Calculated properties

Within r2SCAN, KB₂PO₆ in P1 is found to have a volume of 10.4 Å³/atom.
LaTc₂Ga₂C in P4/mmm was studied in r2SCAN, where its volume equals 16.4 Å³/atom.
Mg₇Ni₅O₉(OH)₃F₃ in P3m1 was studied in r2SCAN+U, where its volume equals 9.5 Å³/atom.
Within PBEsol, CaCu₂Si₂ in I4/mmm is found to have a volume of 15.8 Å³/atom. When CaCu2Si2 (I4/mmm) is measured, the volume is 16.32 Å³/atom (diffraction).